* Sc₂AsSb (space group Fd3̄m, No. 227): DFT (PBEsol) volume 22.1 Å³/atom
* C₁₅H₁₁AsOS₂ (space group Cc, No. 9): r2SCAN+rVV10 volume 11.5 Å³/atom
* corundum-type vanadium sesquioxide (space group R3̄c, No. 167): PET-OMat-S (machine-learned potential) volume 10.7 Å³/atom [experiment: volume = 9.86 Å³/atom (diffraction)]
* Bi₄FeAl₇O₁₈ (space group P2, No. 3): r2SCAN+U volume 12.2 Å³/atom